DFT results

FeCo6Rh (#38)
functional: DFT-r2SCAN
worst-axis ρ0λ: 9.93 ×10⁻¹⁶ Ω m²
degree of spin polarization of the current: 53 %

Mg2Zn2SSe3 (#160)
functional: HISS+SOC
mean atomic volume: 23.5 Å3/atom

DyCrO4 (#98)
functional: r2SCAN+U and HSE06
maximum longitudinal piezoelectric modulus e: 0.00 C m⁻²
maximum longitudinal piezoelectric coefficient d33*: 0.0 pC/N
maximum shear piezoelectric coefficient d: 2.7 pC/N
abs(dh): 0.0 pC/N
maximum longitudinal piezoelectric voltage coefficient: 0.0 mV m/N
largest squared thickness coupling factor: 0.0 %

Ca2Ge3O8 (#12), temperature: 300
functional: DFT-HSE06
c-axis lattice thermal conductivity at 300 K from the Boltzmann transport equation with HSE06: 9.92 W/m·K

Sc2Zr7N10 (1 1 -1) (#12)
functional: DFT-r2SCAN
surface energy γ: 1.77 J/m2

amorphous HfO2-La2O3-ZrO2 (molar ratio 72.2:18.3:9.5)
functional: r2SCAN+rVV10
remark: a learned potential made the glass; this method failed its lab check; its conductivities tend to be low
kAF (T = 300 K): 0.777 W/m·K
thermal diffusivity D at T = 300 K: 0.327 mm²/s

AgNiPdO4 (Imma)
functional: r2SCAN+U
plasma energy: 0.72 eV
Fermi-surface rms average of vF: 1.23 ×10⁵ m/s
ρ0 × λ: 122 ×10⁻¹⁶ Ω m²
lowest free-carrier plasma energy: 0.65 eV
Drude plasma energy (maximum over directions): 0.85 eV
resistivity scaling figure of merit ρλ for the best axis: 96.6 ×10⁻¹⁶ Ω m²

Ti4ZnGeN2 (#187)
functional: DFT-r2SCAN
G-modulus: 103 GPa
modulus of elasticity in tension: 257 GPa
Poisson's ratio: 0.24
crystal density: 5.76 g cm⁻³
modulus of hydrostatic compression: 165 GPa
AU: 0.02

SrLaSe2 (#123)
functional: r2SCAN+rVV10
Im ε_inter at ħω = 0.5 eV: 0.64
Im ε_inter at ħω = 0.75 eV: 0.29
Im ε_inter at ħω = 1 eV: 0.31
Im ε_inter at ħω = 1.25 eV: 0.66
Im ε_inter at ħω = 1.5 eV: 1.7
Im ε_inter at ħω = 2 eV: 2.2

(CH6N3)(BF4) (R3m)
functional: r2SCAN+rVV10
B/G: 2.76
speed of longitudinal sound waves: 4.14 km/s
S-wave velocity VS: 2.05 km/s
mean acoustic wave velocity: 2.30 km/s
TD: 334 K
minimum lattice thermal conductivity: 1.1 W/m·K

Hf2N2Se (#164)
functional: DFT-r2SCAN
zz component of the Hf electric-field-gradient tensor in its principal axis system: 10.3 ×10²¹ V/m²
(Vxx − Vyy)/Vzz at the Hf site: 0.00
magnitude of CQ(Hf): 839 MHz
position of the highest-frequency peak in the hafnium NQR spectrum: 180 MHz
zz component of the N electric-field-gradient tensor in its principal axis system: -0.82 ×10²¹ V/m²
(Vxx − Vyy)/Vzz at the N site: 0.00

Mg4PtGa3 (#25)
functional: DFT-r2SCAN
average Bader volume per Mg atom: 6.7 Å3
average Bader volume per Pt atom: 33.8 Å3
average Bader volume per Ga atom: 28.8 Å3

TaSi2C3 (#156), ε_[0001] = +2%, uniaxial
functional: N12
density of states within about 0.2 eV of the Fermi energy: 0.436 states/eV per atom
E_strain: 5.611 meV per atom
tension-positive uniaxial stress: 7.950 GPa

MgIn2SnAs4 (#121), for T = 600 K
functional: r2SCAN+rVV10
third-order force as a percentage of the second-order force for classical thermal displacements: 26
Γ_4ph as a percentage of Γ_total for heat-carrying phonons: 23
percentage contribution of tunneling to thermal conductivity: 2

Ca2RhO5 (Pna21)
functional: DFT-r2SCAN
mean atomic volume: 12.3 Å3/atom

ZnGaSnSb3 (#44), holes in the valence band
functional: r2SCAN+SOC
remark: The undoped crystal's own electrons and holes change the coefficient by 10 μV/K or more up to 10¹⁹ per cm³ at 300 K, up to 10²⁰ at 600 K and up to 10²⁰ at 900 K, and the second set's often at heavier doping and lower temperature too. Those values, of which some even have their sign reversed, hang on the gap, and on giving electrons and holes the same relaxation time. r2SCAN can close a real gap
highest power factor normalised by the relaxation time at 300 K with a Seebeck coefficient of magnitude no less than 100 microvolts per K: 3.4 ×10¹⁰ W/(m K² s)
highest power factor normalised by the relaxation time at 600 K with a Seebeck coefficient of magnitude no less than 100 microvolts per K: 14 ×10¹⁰ W/(m K² s)
highest power factor normalised by the relaxation time at 900 K with a Seebeck coefficient of magnitude no less than 100 microvolts per K: 30 ×10¹⁰ W/(m K² s)

Sr2TaAs3O12 (#162)
functional: a hybrid's calculation of manganese's light (HSE06 ΔSCF on r2SCAN+U's structure, scaled to measurement)
emission energy Eem of Mn²⁺: 2.54 eV

Na2UI6 (#148)
functional: TASK
net magnetic moment μ: 0.22 Bohr magnetons per atom

TiNi2Cu (#59)
functional: DFT-r2SCAN
spectral position of the reflectivity minimum: 470 nm
reflectance R(λ_dip): 54 %

V2O3F (Cmcm), at 300 K
functional: r2SCAN+U
κ_lat: 21 W/m·K
κL (isotopically pure): 21 W/m·K
κL at 100 nm grain size: 13 W/m·K
lattice contribution to the thermal diffusivity: 7.2 mm²/s
isochoric heat capacity Cv: 2.85 MJ/(m³ K)
specific-heat-weighted anharmonic phonon linewidth in percent of frequency: 1.0

ScAgTe2 (0 0 1) (#113), 13.7 Å thin film
functional: DFT-PBEsol
surface energy γ: 0.30 J/m2

superfluorous phase B (Mg10Si3O14F4)
functional: DFT-HSE06
calculated direct band gap: 6.99 eV
calculated electronic band gap Eg with SOC included: 6.96 eV

La2ZrN2Te2 (#139)
functional: DFT-r2SCAN
nitrogen 2p occupation number per atom: 4.1
centroid of the occupied N 2p PDOS (E_VBM = 0): -2.61 eV
tellurium 5s occupation number per atom: 1.7
centroid of the occupied Te 5s PDOS (E_VBM = 0): -10.62 eV
tellurium 5p occupation number per atom: 4.5
centroid of the occupied Te 5p PDOS (E_VBM = 0): -2.19 eV

matlockite-type CaHBr, holes in the valence band
functional: HSE06+SOC
peak relaxation-time-normalized power factor at 300 K: 9.6 ×10¹⁰ W/(m K² s)
peak relaxation-time-normalized power factor at 600 K: 33 ×10¹⁰ W/(m K² s)
peak relaxation-time-normalized power factor at 900 K: 53 ×10¹⁰ W/(m K² s)